P
Electron affinity: 72 kJ/mol

Ba
Electron affinity: 14 kJ/mol

Ne
Electron affinity: no stable anion

Tl
Electron affinity: 31 kJ/mol

At
Electron affinity: 233 kJ/mol